DFT results

With DFT-r2SCAN, we obtain for tetragonal V<sub>2</sub>Ni<sub>9</sub>Cu (space group No. 123) an ε<sub>2</sub>^inter(0.5 eV) of 51, an ε<sub>2</sub>^inter(0.75 eV) of 79, an ε<sub>2</sub>^inter(1 eV) of 77, an ε<sub>2</sub>^inter(1.25 eV) of 63, an ε<sub>2</sub>^inter(1.5 eV) of 64 and an ε<sub>2</sub>^inter(2 eV) of 44.

With DFT-r2SCAN, we obtain for TaMoCu3Ni3 (space group P-6m2) (superlattice period 1 + 1) a computed band gap of 0.00 eV.

Calculations on cubic CuAgAuZn (space group No. 216) with DFT-r2SCAN yield a DOS at the Fermi level (SOC included) of 0.27 per eV per atom.

With DFT-r2SCAN, we obtain for La2NiO4 (space group Cmce) a magnetic moment per atom of 0.29 μB/atom.

Calculations on monoclinic Ag<sub>3</sub>NbI<sub>2</sub>F<sub>6</sub> (space group No. 12) with DFT-r2SCAN yield an EFG tensor eigenvalue V<sub>zz</sub> for Nb of 2.46 ×10²¹ V/m², a η of the EFG at Nb of 0.04, an absolute value of the nuclear quadrupole coupling constant of niobium of 19.0 MHz, a highest pure quadrupole resonance frequency of niobium of 3.17 MHz, an EFG tensor eigenvalue V<sub>zz</sub> for I of 20.9 ×10²¹ V/m² and a η of the EFG at I of 0.71.

With DFT-HSE06, we obtain for AlInAs<sub>2</sub> (001) [zincblende (100)] deposited on cubic CuI (100), fit 2 (remark: not checked against measurements) a hole barrier from AlInAs<sub>2</sub> into CuI of 0.44 eV and an electron barrier from CuI into AlInAs<sub>2</sub> of -0.69 eV.

Calculations on rhombohedral Ti<sub>2</sub>Ni<sub>2</sub>SnSb (space group No. 160) with DFT-r2SCAN yield an ε<sub>2</sub>^inter(0.5 eV) of 3.6, an ε<sub>2</sub>^inter(0.75 eV) of 3.4, an ε<sub>2</sub>^inter(1 eV) of 2.2, an ε<sub>2</sub>^inter(1.25 eV) of 2.3, an ε<sub>2</sub>^inter(1.5 eV) of 13 and an ε<sub>2</sub>^inter(2 eV) of 21.

With HSE06 + SOC, we obtain for electrons as charge carriers in cubic AlSb (space group No. 216) a (PF/τ)_max (300 K) of 22 ×10¹⁰ W/(m K² s), a (PF/τ)_max (600 K) of 77 ×10¹⁰ W/(m K² s) and a (PF/τ)_max (900 K) of 150 ×10¹⁰ W/(m K² s).

Calculations on cubic RuTe<sub>2</sub> (space group No. 205) with r2SCAN + SOC (remark: The undoped crystal's own electrons and holes change the coefficient by 10 μV/K or more up to 10¹⁸ per cm³ at 300 K, up to 10²⁰ at 600 K and up to 10²¹ at 900 K, and the second set's often at heavier doping and lower temperature too. Those values, of which some even have their sign reversed, hang on the gap, and on giving electrons and holes the same relaxation time. r2SCAN usually makes a gap too narrow. HSE06 gives these bands a gap of 0.72 eV) yield an intrinsic conductivity per unit relaxation time (σ/τ) at T = 300 K of 0.026 ×10¹⁸ per Ω m s, an intrinsic conductivity per unit relaxation time (σ/τ) at T = 600 K of 0.93 ×10¹⁸ per Ω m s and an intrinsic conductivity per unit relaxation time (σ/τ) at T = 900 K of 3.3 ×10¹⁸ per Ω m s.

Calculations on cubic FeRhPtZn (space group No. 216) with DFT-r2SCAN yield a shortest Fe–Pt bond length of 2.61 angstrom, a shortest Fe–Rh bond length of 2.61 angstrom and a shortest Rh–Zn bond length of 2.61 angstrom.

With r2SCAN+D3(BJ), we obtain for a sheet of HfP2O6F2 (space group P-3m1) (2 layers) an energy of cleavage of 0.28 J/m².

Calculations on tetragonal BaAg<sub>2</sub>O<sub>4</sub> (space group No. 88) with r2SCAN+U yield a κ<sub>L</sub> along a at 300 K (BTE, r2SCAN+U) of 9.47 W m-1 K-1, a b-axis lattice thermal conductivity κ<sub>l</sub> at T = 300 K from Boltzmann transport theory at the r²SCAN+U level of 9.47 W m-1 K-1, a κ<sub>ph</sub> ∥ c (300 K, BTE, r2SCAN with Hubbard U) of 10.09 W m-1 K-1, a largest principal value of the r2SCAN+U BTE lattice thermal conductivity tensor at 300 K of 10.09 W m-1 K-1, a Λ<sub>50</sub> (r2SCAN+U phonon BTE, 300 K) of 72.1 nm and a r2SCAN+U BTE mean phonon thermal conductivity at 300 K neglecting phonon-isotope scattering of 9.73 W m-1 K-1.

With DFT-r2SCAN, we obtain for the N-Mg pair (N<sub>O</sub>–Mg<sub>In</sub>) in cubic In<sub>2</sub>O<sub>3</sub> (remark: the host may rearrange around Mg_In–N_O(+4)) a (4+/2+) defect level above the top of the valence band of 0.12 eV.

Calculations on the HfSiO<sub>4</sub>/Ir<sub>3</sub>Sb interface with DFT-r2SCAN (remark: a learned potential made the glass; this method failed a lab check: effective work function on HfO₂) yield a gate electrode EWF of 5.033 eV.

With DFT-r2SCAN, we obtain for a dilute Ti solute in beta1-Cu3Al (space group Fm-3m) (remark: it replaces Cu) a dissolution energy at saturation of 0.60 eV and a solute-induced volume change of 6.5 Å³ per solute atom.

Calculations on triclinic CuNbO<sub>3</sub>F (space group No. 2) with r2SCAN+U yield a theoretical density of 4.95 g/cm³ and an energy above the lowest-energy combination of other phases of 13 meV/atom.

Calculations on RuCuP (space group F-43m) with DFT-r2SCAN yield a mean atomic volume of 13.4 A^3/atom.

With PET-OMAD-S (machine-learned potential), we obtain for orthorhombic Cs<sub>2</sub>HgClBr<sub>3</sub> (space group No. 71) ((100) plane strained biaxially by +1%, remaining dimensions unchanged) a strain-induced change in total energy of 0.898 meV/atom and an average in-plane stress (σ<sub>xx</sub> + σ<sub>yy</sub>)/2 (tensile > 0) of 0.366 GPa.

With r2SCAN+rVV10, we obtain for monoclinic Sn<sub>6</sub>Te<sub>3</sub>Se<sub>2</sub>S (space group No. 12) an ε<sub>2</sub>^inter(3 eV) of 18 and an ε<sub>2</sub>^inter(5 eV) of 3.5.

With DFT-r2SCAN, we obtain for monoclinic VFe<sub>4</sub>Ge (space group No. 12) a V 3d orbital occupancy per atom of 3.9, a centre of gravity of the occupied V 3d states with respect to the Fermi energy of -2.37 eV, a Fe 3d orbital occupancy per atom of 6.8, a centre of gravity of the occupied Fe 3d states with respect to the Fermi energy of -2.70 eV, a Ge 4s orbital occupancy per atom of 1.5 and a centre of gravity of the occupied Ge 4s states with respect to the Fermi energy of -9.79 eV.

Calculations on tetragonal ordered Mg<sub>0.5</sub>Cd<sub>0.5</sub>SiAs<sub>2</sub> (space group No. 82) with DFT-PBEsol (remark: without LO-TO splitting) yield a maximum zone-center phonon frequency (no LO-TO splitting) of 385 cm-1.

With DFT-r2SCAN, we obtain for tetragonal SrIrGa (space group No. 129) a DOS at the Fermi level (SOC included) of 0.26 per eV per atom.

Calculations on zinc-blende MgSe with r2SCAN+rVV10 yield a stabilisation energy of the self-trapped hole relative to the delocalised hole of 0.11 eV and a depth of the hole polaron level of 0.68 eV.

Calculations on rhombohedral Zr<sub>5</sub>Tl<sub>2</sub>C<sub>3</sub> (space group No. 166) with DFT-r2SCAN yield a shear elastic modulus of 90 GPa and a Young's modulus E of 222 GPa.

With DFT-HSE06, we obtain for Al2SnGeO7 (space group Cm) a computed band gap of 4.56 eV.

With DFT-r2SCAN, we obtain for rhombohedral Cu<sub>5</sub>Ge<sub>2</sub> (space group No. 160) a volume-specific absorption cross-section σ<sub>abs</sub>/V of a small sphere in H₂O (400–700 nm) of 20 μm²/μm³ and a volume-specific absorption cross-section σ<sub>abs</sub>/V of a small sphere in H₂O (700–1350 nm) of 2.7 μm²/μm³.

Calculations on monoclinic K<sub>2</sub>Ho<sub>2</sub>PaS<sub>6</sub> (space group No. 12) with r2SCAN+rVV10 shifted to the HSE06 gap yield a n(589 nm, E ⊥ ab) of 2.08, an index of refraction along a at a wavelength of 589 nm of 2.58 and a RI at 589 nm (along b) of 2.57.

With DFT-r2SCAN, we obtain for tetragonal ScAgGa<sub>2</sub> (space group No. 123) a shear elastic modulus of 47.6 GPa, a Young's modulus E of 122 GPa, a ν of 0.28, a theoretical density of 6.93 g/cm³, a bulk modulus of elasticity of 90.4 GPa and a universal anisotropy index A^U of 0.16.

With DFT-r2SCAN, we obtain for orthorhombic MgTi<sub>3</sub>Zn<sub>4</sub> (space group No. 47) a shear elastic modulus of 45.3 GPa, a Young's modulus E of 118 GPa, a ν of 0.31, a theoretical density of 5.70 g/cm³, a bulk modulus of elasticity of 102 GPa and a universal anisotropy index A^U of 6.7.

With DFT-r2SCAN, we obtain for rhombohedral KLi<sub>6</sub>TaO<sub>6</sub> (space group No. 166) (at 600 kelvin) a phonon frequency at which cumulative κ<sub>lat</sub> reaches 50% of the total of 75 cm-1 and a phonon frequency at which cumulative κ<sub>lat</sub> reaches 90% of the total of 359 cm-1.

As measured, PdGa (P213) has a volume of 14.68 Å³/atom (295 K, diffraction). With DFT-r2SCAN, we obtain for orthorhombic PdGa (space group No. 62) (remark: doubtful: it relaxed to a cell whose proportions differ from the given one's by over 8%) a mean atomic volume of 15.7 A^3/atom.

With DFT-r2SCAN, we obtain for the YCu<sub>2</sub>–BAs (110) interface an interfacial energy per unit area (γ<sub>int</sub>) of -0.37 J/m².